Computed values

[LDA] Sr2ZnN2 (I4/mmm): volume = 17.9 Å³ per atom [expt.: volume 19.24 Å³/atom (diffraction)]
[r²SCAN's bands with HSE06's correction to the gap (with spin-orbit coupling)] LaSeF (P63/mmc), temperature: 300, carriers: holes, doping: 19: calculated band gap with spin-orbit coupling = 2.48 eV [expt.: band gap 2.81 eV (powder, diffuse reflectance)]